DFT results

Compound, Space group, Case, Method, Remark, Result, observed
Mg3RhPt2, P-3m1, "Zn substituting for Mg (next to 4 Pt and 4 Rh), 1 in 24", r2SCAN, -, "lattice parameter a 4.397 Å; c-axis lattice parameter 10.76 Å; doped-site bond distance d_avg, averaged over the 8 nearest neighbours 2.656 Å; relative variation of the volume per atom -0.441 %", -
Hf2MoMn3, R-3m, -, r2SCAN, doubtful, formation enthalpy -0.14 eV atom⁻¹, -
F-43m YNiSb(110)/Cc Cu2GeSe3(010) interface, -, -, r²SCAN+rVV10, -, work of separation 1.66 J m-2; closest atomic contact across the interface 2.19 Å; dipole-induced potential shift at the interface -1.19 eV, -
aluminum nitride, F-43m, under 3 GPa, LAK, -, effective mass of electrons 0.39 m₀, -
strontium aluminate, C2, -, r2SCAN, -, atomic volume 13.8 Å^3/atom, SrAl2O4 (P21): volume = 13.71 Å³/atom (diffraction)
Cu2GeSTe2, Imm2, -, r2SCAN, -, density of states within about 0.4 eV of the Fermi energy 0.304 states/eV per atom, -
Sr2H2IBr, P4mm, -, r²SCAN+rVV10, -, effective mass of electrons 0.52 m₀, -
β-gallia, -, indium–gallium defect pair (In(Ga)–Ga(i)), HSE06, -, metastable trap level Et − Ev (+3/+2) 3.64 eV; metastable trap depth Ec − Et (+3/+2) 0.54 eV; metastable trap level Et − Ev (+2/+1) 3.43 eV; metastable trap depth Ec − Et (+2/+1) 0.75 eV, -
MgGa2TeSe3, P1, -, r²SCAN+rVV10, -, pressure derivative of the band gap 73.4 meV/GPa; calculated ∂Eg/∂(ln V) -2.76 eV; calculated hydrostatic deformation potential of the lowest direct gap (dE/d ln V) -2.76 eV; B 37.6 GPa, -
rubidium yttrium telluride RbYTe2, P-3m1, -, SG4, -, atomic volume 36.4 Å^3/atom, -
CdSiAsP, I212121, free carriers (electrons), r²SCAN + spin-orbit coupling, -, maximum power factor per unit relaxation time (PF/τ) at room temperature 9.3 ×10¹⁰ W/(m K² s); maximum power factor per unit relaxation time (PF/τ) at 600 K 33 ×10¹⁰ W/(m K² s); maximum power factor per unit relaxation time (PF/τ) at 900 K 62 ×10¹⁰ W/(m K² s), -
La5InAl5, P-6m2, -, r2SCAN, -, interband imaginary permittivity ε″ at 3 eV 13; interband imaginary permittivity ε″ at 5 eV 6.8, -
Ba5Zn5In, P-6m2, -, r2SCAN, -, Ba 5d partial density of states at the Fermi level per eV per Ba atom 0.72; Zn 3d partial density of states at the Fermi level per eV per Zn atom 0.007; In 5s partial density of states at the Fermi level per eV per In atom 0.012; In 5p partial density of states at the Fermi level per eV per In atom 1.28, -
CaMgAu6, Pmm2, -, r2SCAN, -, Re εr at 633 nm wavelength -17; imaginary dielectric function ε2(633 nm) 9.8, -
Y2SiI2, R-3m, -, r²SCAN+rVV10, -, NN Y–Si separation 2.88 Å; NN Y–I separation 3.15 Å, -
intermetallic NbSn2Bi, P-1, -, r²SCAN+rVV10, -, density ρ 8.65 g cm⁻³; formation energy with respect to competing phases 43 meV/atom; E_coh 4.14 eV atom⁻¹; density of states at the Fermi energy 0.46 per eV per atom, -
cesium mercury selenide Cs2Hg3Se4, Ibam, -, r²SCAN+rVV10, -, Vzz(Cs) 5.37 ×10²¹ V/m²; electric field gradient asymmetry η at the cesium nucleus 0.35; magnitude of the Cs quadrupole coupling constant 0.445 MHz; Cs NQR frequency ν_NQR (highest line) 0.094 MHz; Vzz(Se) -25.1 ×10²¹ V/m²; electric field gradient asymmetry η at the selenium nucleus 0.85, -
HfGe2TiO8, Imm2, -, PBEsol, -, formation enthalpy -2.46 eV atom⁻¹, -
barium lanthanum zinc oxide BaLa2ZnO5, I4/mcm, "zinc monovacancy, at the allowed chemical potentials that minimize its formation energy", r²SCAN with HSE06 band edges, further charges may be stable, midgap formation energy 0.16 eV, -
silver platinum fluoride AgPtF5, C2/c, -, HSE06 + spin-orbit coupling, -, "S (undoped, highest-σ direction, 900 K) -1101 uV/K; Seebeck coefficient S of the undoped material at 900 K along the axis of second-highest conductivity 854 uV/K; Seebeck coeff. (intrinsic, 3rd most conductive direction, 900 K) 320 uV/K", -
Bi4As2Se3, P-3m1, -, r²SCAN+rVV10, -, ΔE_hull 30 meV/atom; E_coh 2.95 eV atom⁻¹; density ρ 8.06 g cm⁻³; formation energy per atom including spin-orbit coupling -0.140 eV atom⁻¹, -
intermetallic Li7NiSn3, R3m, (11-20) face, r2SCAN, "on (11−20), nearest to Ni", DFT-r2SCAN reaction barrier for H2 dissociation starting from the free molecule and clean surface 0.09 eV, -
titanium molybdenum nitride TiMo7N8, P-6m2, "antimony atom occupying a molybdenum lattice site (site 3 of 4), 4.76% Sb substitution", PBEsol, -, density of states within about 0.4 eV of the Fermi energy 0.395 states/eV per atom, -
intermetallic Ti3Fe2Co, P-3m1, -, r2SCAN, "metallic, and in good metals electrons carry most of the heat", ratio of bulk modulus to shear modulus 1.60; longitudinal sound velocity 6.29 km s⁻¹; vt 3.67 km s⁻¹; average acoustic velocity 4.07 km s⁻¹; Debye temperature 513 K; minimum phonon thermal conductivity 1.4 W/(m·K), -